Simulation summary

Formula; Space group; System; Functional; Electronic heat capacity coefficient γ [mJ/(mol K²)]; lab value
orthorhombic Pd4Ni; Immm; -; PBEsol+DMFT; 40.660; -
tetragonal MgCo2B2; I4/mmm; -; PBEsol+DMFT; 3.115; -
TiHfZn4; F-43m; -; PBEsol+DMFT; 34.896; -
orthorhombic Co4Ni; Immm; +1.2% biaxial strain parallel to (100); PBEsol+DMFT; 85.75; -
orthorhombic TiRuNiZn; Pmmm; in the ScRuNiZn lattice; PBEsol+DMFT; 2.812; -
TiCo7; Fm-3m; -2.25% biaxial strain in the (001) plane; PBEsol+DMFT; 45.488; -
monoclinic Hf2CrMn2Fe; C2/m; -; PBEsol+DMFT; 54.468; -
tetragonal Ta7Ni; I4/mmm; at 4.5 gigapascals; PBEsol+DMFT; 12.952; -
AlB2-type vanadium diboride (VB2); P6/mmm; -; PBEsol+DMFT; 3.504; Sommerfeld coefficient 3.99 mJ/(mol K²) (from the heat capacity, on a strongly textured, nearly single-crystalline sample)
orthorhombic LaSmRh4Si4; Cmmm; -1% biaxial strain parallel to (010); PBEsol+DMFT; 13.19; -
rhombohedral Ti2Co3Sn2; R3m; -; PBEsol+DMFT; 49.637; -
monoclinic Zr2TiWN4; C2/m; -1.5% biaxial strain parallel to (100); PBEsol+DMFT; 5.400; -
Zr2RuHg; P4/mmm; -; PBEsol+DMFT; 7.268; -
Sc2TaCo3; P4/mmm; -; PBEsol+DMFT; 24.804; -
cubic PdSiTe; F-43m; in the PdGeTe lattice; PBEsol+DMFT; 0.723; -
cubic ScNiCoIn; F-43m; in the ScIrCoIn lattice; PBEsol+DMFT; 19.844; -
tetragonal RuAl2; I4/mmm; -; PBEsol+DMFT; 0.660; -
Fe2Zr3Si4; C2/m; -; PBEsol+DMFT; 12.654; -
tetragonal TiAgAl2; P4mm; -; PBEsol+DMFT; 5.648; -
NbIr4; I4/m; -; PBEsol+DMFT; 9.640; -
Ti2FeCoAl8; I4/mmm; -; PBEsol+DMFT; 36.30; -
Ta2CrRu; P4/mmm; -; PBEsol+DMFT; 4.012; -
rhombohedral Ti2AlC; R-3m; -; PBEsol+DMFT; 3.448; Ti2AlC (MAX phase, P63/mmc): Sommerfeld coefficient 4.6 mJ/(mol K²) (low-temperature heat capacity)
orthorhombic Mo3PbO8; Immm; -; PBEsol+DMFT; 64.39; -